DFT results

Q: What does HSE06 give for orthorhombic AgAlS₂ (Pna2₁)?
A: The calculated band-gap energy is 3.31 eV.
Measurements on AgAlS2 (I-42d) find a band gap of 3.13 eV (single crystal, room-temperature gap).

Q: What does r²SCAN+D3(BJ) give for a sheet of monoclinic HfNbS₂Te₂ (P2/m) (2 layers)?
A: The cleavage energy Ecl is 0.44 J/m^2.

Task: estimate the HSE06+SOC result for electrons in BaSF (C2/m).
Answer: 600 K Seebeck coefficient when doped to 1e+18 carriers per cubic centimeter -748 μV K⁻¹, 600 K Seebeck coefficient when doped to 1e+19 carriers per cubic centimeter -549 μV K⁻¹, 600 K Seebeck coefficient when doped to 1e+20 carriers per cubic centimeter -353 μV K⁻¹ and 600 K Seebeck coefficient when doped to 1e+21 carriers per cubic centimeter -167 μV K⁻¹

Q: What does r²SCAN give for hcp Zr (at 300 K)?
A: The median mean free path of heat-carrying phonons is 16 nm, the median group velocity of heat-carrying phonons is 2.5 km/s and the median lifetime of heat-carrying phonons is 6.0 ps.

Task: estimate the PBEsol result for monoclinic BaGeAs₂O₈ (C2/m).
Answer: E_form -1.74 eV per atom

Q: What does r²SCAN+rVV10 give for Li2PtBr6 (P-31m)?
A: The exfoliation energy per unit area is 11.1 meV/Å², the energy of exfoliation is 45 meV per atom and the exfoliation energy relative to a lower-energy bulk stacking is 13.2 meV/Å².

Task: estimate the r²SCAN+U+rVV10 result for monoclinic K₂Cu₂MnBr₆ (C2/m).
Answer: density of states effective mass for electrons 0.42 m0, Nc at 300 K 6.9e+18 cm⁻³, splitting between the lowest CB and the next like-spin CB 0.79 eV, hole effective mass mh* 2.5 m0, hole density-of-states effective mass 4.2 m0 and effective valence band density of states (300 K) 2.2e+20 cm⁻³

Task: estimate the PBEsol+DMFT result for a neutral Se vacancy in HgCr2Se4 (Fd-3m) (28-atom cell).
Answer: long-time d-shell moment in the paramagnet (maximum over sites) 3.377 μB and maximum instantaneous local moment of a d shell 3.580 μB